{"formula": "C11H11NO4", "sg": "P-1", "xc": "r²SCAN+rVV10", "field gradient Vzz (N) [×10²¹ V/m²]": 2.77, "field gradient's asymmetry (N)": 0.19, "quadrupole coupling size (N) [MHz]": 1.37, "highest NQR line (N) [MHz]": 1.09}
{"formula": "strontium zinc hafnium nitride SrZnHf2N4", "sg": "Cmcm", "xc": "HSE06+SOC", "undoped Seebeck coefficient (a, 900 K) [μV/K]": -579, "undoped Seebeck coefficient (b, 900 K) [μV/K]": -634}
{"formula": "Ho2O3", "sg": "Ia-3", "xc": "r²SCAN", "mean Bader charge (Ho) [e]": 2.17, "mean Bader charge (O) [e]": -1.44}
{"formula": "magnesium zinc arsenide MgZn2As2", "sg": "P-3m1", "xc": "r²SCAN", "highest polar longitudinal frequency [cm-1]": 273}
{"formula": "Ca3Zn2Sn4 intermetallic", "sg": "C2/m", "case": "(0 0 1) slab, terminated by Ca over ZnSn and, on the other side, terminated by Sn over Ca", "xc": "r²SCAN", "mean surface energy [J/m²]": 0.66, "mean tensile surface stress averaged over directions [N/m]": 1.1}
{"formula": "HfVPt6 intermetallic", "sg": "P4/mmm", "xc": "r²SCAN", "volume [Å³/atom]": 15.5}
{"formula": "strontium chromium niobium oxide Sr2CrNbO6", "sg": "Fm-3m", "case": "(1 0 0) slab, terminated by Sr2O2 over CrNbO4 and, on the other side, terminated by CrNbO4 over Sr2O2", "xc": "r²SCAN+U", "mean surface energy [J/m²]": 1.35, "filled surface states above valence top [eV]": 0.36, "mean tensile surface stress averaged over directions [N/m]": 2.0}
{"formula": "titanium aluminum carbide Ti2AlC", "sg": "R-3m", "xc": "r²SCAN", "shear modulus [GPa]": 105, "Young's modulus [GPa]": 253, "measured": "Ti2AlC (P63/mmc): shear modulus 119 GPa (polycrystal, resonant ultrasound spectroscopy), Young's modulus 277.6 GPa (300 K, resonant ultrasound spectroscopy)"}
{"formula": "C14H14Cl2N2O4Zn", "sg": "C2/c", "xc": "r²SCAN+rVV10", "energy above hull [meV/atom]": 160, "cohesive energy [eV/atom]": 4.90, "density [g/cm³]": 1.71}
{"formula": "Rh3PtGa2 intermetallic", "sg": "P2/m", "case": "+2% equibiaxial strain in (001)", "xc": "r²SCAN", "lowest optical phonon at the zone centre (negative if imaginary) [cm⁻¹]": 63.84}
{"formula": "titanium nitride Ti13N16", "sg": "I-43m", "xc": "r²SCAN", "volume [Å³/atom]": 10.2}
{"formula": "C18N2S2Br2F10", "sg": "P2_1/c", "xc": "r²SCAN+rVV10", "field gradient Vzz (N) [×10²¹ V/m²]": -8.18, "field gradient's asymmetry (N)": 0.03, "quadrupole coupling size (N) [MHz]": 4.04, "highest NQR line (N) [MHz]": 3.06, "field gradient Vzz (S) [×10²¹ V/m²]": 16.4, "field gradient's asymmetry (S)": 0.57}
{"formula": "Cs3Tl3CuBr8", "sg": "C2/m", "xc": "r²SCAN+rVV10", "computed band gap [eV]": 0.53}
{"formula": "barium zirconium tantalum oxide Ba3ZrTa4O15", "sg": "P4/mbm", "xc": "r²SCAN shifted to the HSE06 gap", "onset of direct absorption at 1 per μm [eV]": 4.47, "computed onset above band gap [eV]": 0.65, "onset of direct absorption at 10 per μm [eV]": 5.03, "direct absorption at 589 nm [per μm]": 0.00, "efficiency of an ideal solar cell 0.5 μm thick by direct absorption [%]": 0.0}
{"formula": "Au2AgK2FrAs2", "sg": "C2/m", "xc": "HSE06", "onset of strong absorption (10 per μm) [eV]": 2.320, "reflectance at 589 nm [%]": 28.59, "refractive index at 589 nm": 3.288, "extinction coefficient at 589 nm": 0.175, "refractive index at 193 nm": 1.242, "extinction coefficient at 193 nm": 1.217}
{"formula": "potassium sodium indium oxide K3Na2InO4", "sg": "P2_1/c", "xc": "r²SCAN", "mean Bader charge (K) [e]": 0.80, "mean Bader charge (Na) [e]": 0.84, "mean Bader charge (In) [e]": 1.65, "mean Bader charge (O) [e]": -1.43}
{"formula": "TiNb2Mo5", "sg": "I4/mmm", "xc": "r²SCAN", "bulk modulus [GPa]": 228}
{"formula": "europium americium molybdenum oxide Eu2AmMoO6", "sg": "P-1", "xc": "HSE06", "sizes of the largest moments within atomic spheres (Eu) [μB]": 6.50, "sizes of the largest moments within atomic spheres (Am) [μB]": 5.24, "sizes of the largest moments within atomic spheres (Mo) [μB]": 0.97}
{"formula": "Hf5TaAg2 intermetallic", "sg": "P-4m2", "case": "+1.2% strain applied along the [001] axis", "xc": "GGA-PBEsol", "density of states within about 0.2 eV of the Fermi level [states/eV per atom]": 0.920, "energy relative to the unstrained cell [meV/atom]": 2.052, "uniaxial stress, positive in tension [GPa]": 2.811}
{"formula": "VSrTeO6", "sg": "P-31c", "xc": "r²SCAN shifted to the HSE06 gap", "onset of direct absorption at 1 per μm [eV]": 3.06, "computed onset above band gap [eV]": 0.01, "onset of direct absorption at 10 per μm [eV]": 4.51, "direct absorption at 589 nm [per μm]": 0.00, "efficiency of an ideal solar cell 0.5 μm thick by direct absorption [%]": 3.3}
{"formula": "SnCdCuAgSe4(1 1 0) surface", "sg": "I-4", "case": "terminated by Se over AgCd", "xc": "r²SCAN+rVV10", "work function [eV]": 5.58}
{"formula": "Fe2CoIr6 intermetallic", "sg": "P-31m", "xc": "TM", "density of states within about 0.2 eV of the Fermi level [states/eV per atom]": 0.919, "spin polarisation near the Fermi level [%]": -8.35, "largest spin moment on one atom [μB]": 2.676}
{"formula": "beta-ZnNi", "sg": "Pm-3m", "xc": "OFR2", "density of states within about 0.2 eV of the Fermi level [states/eV per atom]": 0.586, "mean Fermi velocity [10⁵ m/s]": 4.664}
{"formula": "cobalt nickel zinc nitride CoNi2ZnN", "sg": "P4/mmm", "xc": "r²SCAN+SOC", "spin magnetisation [T]": 0.40}
{"formula": "CsH2PO4", "sg": "P21", "xc": "r²SCAN", "largest longitudinal e [C/m²]": 0.09, "largest longitudinal d [pC/N]": 4.1, "largest shear d [pC/N]": 7.2, "size of hydrostatic d [pC/N]": 2.8, "largest longitudinal g [mV m/N]": 78.8, "largest thickness coupling k2 [%]": 0.5}
{"formula": "cobaltic fluoride", "sg": "C2/c", "xc": "r²SCAN+U", "largest spin moment within a sphere [μB]": 3.11, "mean spin splitting in the top 1 eV of filled states [eV]": 0.061, "mean spin splitting in the bottom 1 eV of empty states [eV]": 0.029, "best other order less best altermagnet [meV per magnetic atom]": 35, "measured": "CoF3 (rhombohedral VF3 type, R-3c): ordered moment 4.4 μB (for Co, neutron diffraction)"}
{"formula": "rubidium europium fluoride RbEu3F10", "sg": "Fm-3m", "xc": "r²SCAN", "gap slope with pressure [meV/GPa]": 1.9, "computed gap slope with log volume [eV]": -0.17, "computed least direct gap slope with log volume [eV]": -0.32, "log moment slope with log volume": 0.04, "hydrostatic bulk modulus [GPa]": 87.4}
{"formula": "C16H16N2O", "sg": "P-1", "xc": "r²SCAN+rVV10 shifted to the HSE06 gap", "refractive index at long wavelengths": 1.88, "electronic permittivity": 3.52, "refractive index at 589 nm": 1.98, "birefringence at long wavelengths": 0.405, "birefringence at 589 nm": 0.551, "Abbe number": 8.8}
{"formula": "PbSe2O5", "sg": "P21/c", "case": "at 300 K", "xc": "r²SCAN", "cubic forces at classical thermal displacements percent of harmonic": 15, "four phonon percent of heat carrying phonons scattering": 20, "tunnelling percent of conductivity": 39}
{"formula": "Na2AuAs", "sg": "Cmcm", "xc": "r²SCAN shifted to the HSE06 gap", "computed onset above band gap [eV]": 0.24, "onset of direct absorption at 10 per μm [eV]": 1.25, "efficiency of an ideal solar cell 0.5 μm thick by direct absorption [%]": 22.9}
{"formula": "SrCa2BN3", "sg": "P4/mmm", "xc": "r²SCAN", "mean Bader charge (Sr) [e]": 1.43, "mean Bader charge (Ca) [e]": 1.45, "mean Bader charge (B) [e]": 2.08, "mean Bader charge (N) [e]": -2.14}
{"formula": "ScFe4Ga8", "sg": "I4/mmm", "case": "double counting: fixed, kelvin: 600", "xc": "PBEsol+DMFT at 600 K with a fixed double counting, paramagnetic", "paramagnet's gap by DMFT [eV]": 0.0, "mass enhancement by DMFT": 2.80, "electronic heat capacity coefficient γ by DMFT, per formula unit [mJ/(mol K²)]": 157.2, "lasting local moment by DMFT [μB]": 1.10, "instantaneous local moment by DMFT [μB]": 2}